| compound | symmetry | system | theory | mean atomic volume [A^3/atom] | lab value |
|---|---|---|---|---|---|
| La1 O6 Pb1 Sb1 | P312 | - | GGA-PBEsol | 14.8 | - |
| C1 P1 Zr2 | R-3m | - | r²SCAN | 15.7 | - |
| Hf2 N2 Te1 | P-3m1 | - | r²SCAN | 16.4 | - |
| Ga1 Ir3 Y3 | Cmcm | - | r²SCAN | 20.6 | - |
| ZrPtZnIn | F-43m | - | SevenNet-l3i5 (machine-learned potential) | 18.2 | - |
| Al3 Rh4 Ti1 | P4/mmm | - | r²SCAN | 13.6 | - |
| Sn2H2Cl4 | P21/c | at 1 GPa | LDA | 20.9 | - |
| Ca4 Mn1 O5 | I4/m | - | r²SCAN | 13.2 | - |
| C5H10N2O5 | C2/c | under 1 GPa | r²SCAN+D3(BJ) | 8.1 | C5H10N2O5 (C2/c) at ambient pressure: volume 8.90 Å³/atom (150 K, diffraction) |
| In1 O4 V1 | Cmcm | - | r²SCAN+D3(BJ)-ATM | 13.4 | volume 13.53 Å³/atom (diffraction) |
| Fe1 Ir3 | C2/m | - | r²SCAN | 13.8 | - |
| Al3 Ir2 Rh1 Ru3 Ti3 | Imm2 | - | r²SCAN | 13.9 | - |
| HfRu2FeC | C2/m | - | GGA-PBEsol | 12.4 | - |
| Ba2GaGeAs | P21/m | - | r²SCAN+rVV10 | 33.1 | - |
| Ge1 Ta1 | P63/mmc | - | r²SCAN | 16.7 | - |
| Au1 S1 | C2/c | - | r²SCAN | 20.3 | - |
| N4 O1 Ti5 | Immm | - | r²SCAN | 9.5 | - |
| Fe1 Ta5 | C2/m | - | r²SCAN | 16.8 | - |
| P1 Rh1 S1 | P213 | - | r²SCAN | 15.1 | - |
| SmCdGa | P-62m | - | r²SCAN | 22.9 | - |
| Ca2 Ce1 Nb1 O6 | Pc | - | r²SCAN+U | 13.5 | - |
| Mg2Zn5O7 | Imm2 | Imm2 order with 43% unlike pairs | rigid-ion Morse (force field) | 11.8 | - |
| F6 Mn1 Sr1 | R-3 | - | r²SCAN+U | 14.5 | - |
| LaPdGe2Si | I4mm | +1% biaxial strain in the (100) plane | r²SCAN | 19.7 | - |
| K3TlAs2 | Ibam | - | r²SCAN+rVV10 | 33.7 | - |
| LiTbW2O8 | P2/c | - | r²SCAN | 12.2 | - |
| Ba2 Cd1 Li2 | Immm | - | r²SCAN | 35.6 | - |
| wurtzite InN | - | - | AM05 | 15.8 | volume 15.39 Å³/atom (diffraction) |
| KRb2Cu3P2 | R-3m | - | LDA | 23.1 | - |
| Nb1 Si2 Ta3 | Fmm2 | - | HSE | 16.0 | - |
| Na1 Rb1 S1 | F-43m | - | PET-MAD-S 1.6 (machine-learned potential) | 32.2 | Na1 Rb1 S1 (P4/nmm): volume 27.78 Å³/atom (diffraction) |
| Ga1 Hg1 I1 Te1 | P3m1 | - | MACE-MPA-0+D3(BJ) (machine-learned potential) | 32.5 | - |